Simulation summary

Calculations on CrCsP₂O₇ (space group P2₁/c) with DFT-HSE06 yield a calculated band-gap energy of 4.92 eV. Calculations on CeCN₂Cl (space group P2₁/m) with DFT-r2SCAN yield a calculated band-gap energy of 1.01 eV. In experiments on unstrained InTe (I4/mcm), the band gap is 0.22 eV (polycrystal, optical absorption). Calculations on InTe (space group Fm-3m) (-2.4% biaxial strain in the (111) plane) with DFT-HSE06 yield a calculated band-gap energy of 0.00 eV. Calculations on Pd₄Zr₆TiHf (space group I4mm) with DFT-HSE06 yield a calculated band-gap energy of 0.00 eV. Calculations on InGaCs₂I₆ (space group P4/mmm) (on the lattice of Cs2LuInI6) with vdW-DF-cx yield a calculated band-gap energy of 0.00 eV. With DFT-r2SCAN, we obtain for Ge₅S₂Se₂Te (space group R3m) a calculated band-gap energy of 0.41 eV. With DFT-PBEsol, we obtain for In₄Pd₃ (space group R3̄m) a calculated band-gap energy of 0.00 eV. As measured, unstrained Ti3Se4 (C2/m) has a band gap of 0 eV (metallic, no gap). Calculations on Ti₃Se₄ (space group C2/m) (+3.6% shear strain between [010] and [001]) with DFT-HSE06 (remark: doubtful) yield a calculated band-gap energy of 0.00 eV.